Computed values

## SrRhFeB₂ (I4̄m2)
SevenNet-l3i5 (machine-learned potential) results
volume: 16 Å³ per atom

## MgZn2-type ScFe₂
vdW-DF2 results
volume: 15 Å³ per atom
experimental value: ScFe2 (Fd-3m): volume = 14.53 Å³/atom (diffraction)